CaIrAs in I4$_{1}$md, No. 109 by DFT-r2SCAN => K$_{0}$ 107 GPa
RbMgSb in P4/nmm, No. 129 by DFT-PBEsol => K$_{0}$ 22 GPa
InSiS3 in C2/m by r2SCAN+rVV10 => K$_{0}$ 34 GPa
CoPt$_{6}$Cu$_{5}$ in Immm, No. 71 by EAM (force field) => K$_{0}$ 201 GPa
calcium subnitride in R$\bar{3}$m, No. 166 by r2SCAN, Reuss's bound, as under hydrostatic pressure => K$_{0}$ 34 GPa; vs measured: bulk modulus = 48.9 GPa (powder, synchrotron XRD in a diamond anvil cell without pressure medium)
TiRhAl$_{2}$ in P$\bar{6}$m2, No. 187 by PET-OMAD-S (machine-learned potential) => K$_{0}$ 124 GPa
BaPd2As2 in I4/mmm by r2SCAN+rVV10 => K$_{0}$ 89 GPa
Cd$_{6}$S$_{2}$Se$_{3}$Te in P31m, No. 157 by DFT-PBEsol => K$_{0}$ 53 GPa
Rh$_{5}$AgGa$_{4}$ in P4/mmm, No. 123 by DFT-r2SCAN => K$_{0}$ 192 GPa
LaPd$_{4}$Bi$_{4}$ in I4/m, No. 87 by r2SCAN+rVV10 => K$_{0}$ 68 GPa
NaSmSe$_{2}$ in R$\bar{3}$m, No. 166 by r2SCAN+rVV10 => K$_{0}$ 42 GPa
BiRhTe in P2$_{1}$3, No. 198 by DFT-r2SCAN => K$_{0}$ 103 GPa
NbSi$_{5}$C$_{6}$ in P3m1, No. 156 by PET-MAD-S 1.6 (machine-learned potential) => K$_{0}$ 207 GPa
LuMg$_{2}$Ir in Cmcm, No. 63 by DFT-r2SCAN => K$_{0}$ 81 GPa
In$_{5}$Ga$_{2}$P$_{3}$Bi$_{4}$ in R3m, No. 160 by PET-MAD-S 1.6 (machine-learned potential) => K$_{0}$ 44 GPa
ZnCdSn2O6 in R3 by SevenNet-0 (machine-learned potential) => K$_{0}$ 161 GPa